Task: estimate the r2SCAN shifted to the HSE06 gap result for WO3 (Im-3).
Answer: refractive index in the long-wavelength limit 2.62, high-frequency dielectric constant 6.89, refractive index n (λ = 589 nm) 2.94, E_onset (direct absorption, α = 1/μm) 2.84 eV, calculated absorption onset energy minus bandgap 0.76 eV and E_onset (direct absorption, α = 10/μm) 2.90 eV
As measured, WO3 (P21/c) has a refractive index of 2.3 and an electronic permittivity of 5 (300 K).

Task: estimate the r2SCAN result for Rb3LiPu2O6 (C2/m).
Answer: electron density-of-states effective mass 13 m0, Nc at 300 K 1.1e+21 per cm³, separation between the lowest conduction band and the next one of the same spin 0.07 eV, separation between the spin-up and spin-down conduction band minima 1.15 eV, effective mass of a hole (m*h) 2.5 m0 and mdh* 2.4 m0

Q: What does r2SCAN+rVV10 give for GeP (R3m) (at 300 K)?
A: The κ-weighted median phonon group velocity for transport along the most conductive direction is 2.5 km s⁻¹ and the median τph (heat carriers, highest-κ direction) is 52 ps.

Task: estimate the r2SCAN result for Tl2MoO4 (C2).
Answer: energy above hull (E_hull) 0.0 meV/atom, energy of cohesion 4.70 eV per atom, density 6.91 g/cm3 and energy of formation including the spin-orbit interaction -1.624 eV per atom

Q: What does PBEsol give for Hf5CN4 (001) (I4/mmm) (slab thickness = 11.3 Å)?
A: The D(E) averaged from about 0.2 eV below to about 0.2 eV above EF is 0.327 states/eV per atom.

Q: What does r2SCAN give for RbBaPdF6 (Imma)?
A: The mh* along a is 0.71 m0.

Task: estimate the r2SCAN result for La3MgN (Pm-3m).
Answer: calculated E_gap 0.0 eV

Q: What does r2SCAN+rVV10 give for CsCuPaTe4 (P21/m)?
A: The calculated band gap with SOC is 0.00 eV.

Q: What does r2SCAN give for MgRhAl11 (C2/m)?
A: The mean atomic volume is 16 Å^3/atom.

Q: What does r2SCAN give for Ba4MgZn (P4/mmm)?
A: The bare plasma frequency ωpl is 2.58 eV, the vF,rms is 3.55 ×10⁵ m/s, the ρ0λ product is 27.9 ×10⁻¹⁶ Ω m², the ħω_p,min is 1.41 eV, the maximum plasma energy ħω_p is 2.99 eV and the ρλ product along the best axis is 21.3 ×10⁻¹⁶ Ω m².

Q: What does r2SCAN give for Cu3TiTe2Se2 (Cmm2)?
A: The nearest-neighbour Ti–Se distance is 2.41 Å, the nearest-neighbour Cu–Se distance is 2.43 Å and the nearest-neighbour Cu–Te distance is 2.58 Å.

Q: What does HSE06 give for NaNdSe2 (R-3m)?
A: The highest spin moment of any atom is 2.995 μ_B.

Q: What does r2SCAN give for Ba6Ga2O8(O2) (I4/m)?
A: The calculated E_gap is 3.0 eV.

Q: What does HSE06 give for AuSe (C2/m)?
A: The calculated band gap energy Eg of the free-standing monolayer is 1.83 eV.

Task: estimate the r2SCAN+U result for CaNiO3 (P63mc) (remark: elastically unstable).
Answer: C11 163 GPa, C12 44.5 GPa, C13 25.7 GPa, C33 278 GPa and C44 -9.2 GPa

Q: What does SevenNet-0 (machine-learned potential) give for Mg5S4Te (I-4m2) (ε_biax = +2.25% in the (001) plane)?
A: The strain energy is 3.755 meV/atom and the direction-averaged in-plane stress σip (positive for tension) is 1.009 GPa.

Task: estimate the r2SCAN+rVV10 result for K2MnP2S7 (P-1).
Answer: occupied S 3p band center relative to the valence band maximum -2.66 eV

Q: What does r2SCAN give for Ca2Mg3Pt2Sn (Cm)?
A: The imaginary part of the interband dielectric function at 0.5 eV is 111, the imaginary part of the interband dielectric function at 0.75 eV is 55, the imaginary part of the interband dielectric function at 1 eV is 36, the imaginary part of the interband dielectric function at 1.25 eV is 22, the imaginary part of the interband dielectric function at 1.5 eV is 15 and the imaginary part of the interband dielectric function at 2 eV is 11.

Task: estimate the SevenNet-0 (machine-learned potential) result for La2Co4Sb3As (Amm2).
Answer: shear modulus (VRH average) 22.26 GPa, VRH Young's modulus 60.83 GPa, ω_max(Γ) of the simulation cell 272.9 cm⁻¹, enthalpy of mixing ΔH_mix from the I4/mmm end members LaCo2As2 and LaCo2Sb2 -17.32 meV/atom, polycrystalline Poisson's ratio ν (Hill average) 0.366 and polycrystalline longitudinal elastic wave velocity vl 3.639 km s⁻¹

Q: What does r2SCAN give for Pd2GeSi (001) (P21/m)?
A: The work function φ is 4.6 eV.

Q: What does B3LYP give for D022 TaPd3 (I4/mmm)?
A: The ΔHf is -0.5 eV per atom.
In experiments on it, the formation enthalpy is -144.4 kJ/mol, or -0.3742 eV/atom (direct synthesis calorimetry at 1473 K).

Q: What does r2SCAN+U shifted to the HSE06 gap give for MnTi(PO4)2 (P21/m)?
A: The n(589 nm) at 35° from the a axis is 1.88, the real part of the refractive index for E ∥ b at 589 nm is 1.91 and the n (λ = 589 nm, E at 35° to c) is 1.94.

Task: estimate the r2SCAN result for CuHg2GaSe4 (I-42m).
Answer: lattice parameter a 5.827 Å and c 12.00 Å

Q: What does HSE06 give for the (11-20) face of Tb3WO6(BO3) (P63) (terminated by Tb over TbO2, from the bulk band edges) (remark: 4f levels left out)?
A: The valence band maximum below the vacuum level is 6.5 eV.